First-principles data

crystal	space group	case	method	remark	result	measured
B2 ScCu	Pm-3m	-	GGA-PBE	-	DOS within ~0.4 eV of EF 0.794 states/eV per atom	-
rock-salt HfC	Fm-3m	-	GGA-PBEsol	-	DOS within ~0.4 eV of EF 0.150 states/eV per atom; Drude plasma energy ħω_p averaged over directions 3.541 eV; bulk resistivity × MFP, directional mean 27.29 10⁻¹⁶ Ω m²	-
MgAl₃B₈ (magnesium aluminum boride)	Pmmm, orthorhombic	neutral missing aluminum atom (site 1 of 2), 48-atom cell	GGA-PBE	-	DOS within ~0.4 eV of EF 0.109 states/eV per atom	-
TiNb2B6	R-3m	-	r²SCAN	doubtful	DOS within ~0.4 eV of EF 0.237 states/eV per atom	-
Cu₂GeSe₃	Cm, monoclinic	-	PW91	-	DOS within ~0.4 eV of EF 0.404 states/eV per atom	-
PdNiSi₂ (palladium nickel silicide)	Pmn2₁, orthorhombic	-	GGA-PBEsol	-	DOS within ~0.4 eV of EF 0.306 states/eV per atom	-
B2 RuAl	Pm-3m	-	GGA-PBE	-	DOS within ~0.4 eV of EF 0.756 states/eV per atom; isotropic shear modulus μ (Hill approximation) 107.9 GPa; E_Hill 275.1 GPa; C11 317.1 GPa; C12 147.3 GPa; C44 126.6 GPa	shear modulus = 106 GPa (polycrystal, experimental column of Table 8), Young's modulus = 267 GPa
rock-salt TiN	-	-	r²SCAN	-	DOS within ~0.4 eV of EF 0.400 states/eV per atom	-
Ge₂TeSSe₂	-	neutral sulfur-on-germanium antisite (next to 2 S and 4 Se) in a sheet, 36-atom cell	GGA-PBE	-	DOS within ~0.4 eV of EF 0.344 states/eV per atom	-
intermetallic PtAu	Imma, orthorhombic	-	RPBE	-	DOS within ~0.4 eV of EF 0.742 states/eV per atom	-
intermetallic LiLa₃	Pm3̄m, cubic	-	AM05	-	DOS within ~0.4 eV of EF 1.472 states/eV per atom; isotropic shear modulus μ (Hill approximation) 8.27 GPa; E_Hill 22.55 GPa; Poisson's ratio (Hill) 0.363; polycrystalline longitudinal elastic wave velocity vl 2.650 km s⁻¹; S-wave velocity of the polycrystalline material 1.230 km s⁻¹	-
intermetallic LaPdPb₂	P4/mmm, tetragonal	-	LDA (VWN)	-	DOS within ~0.4 eV of EF 0.622 states/eV per atom	-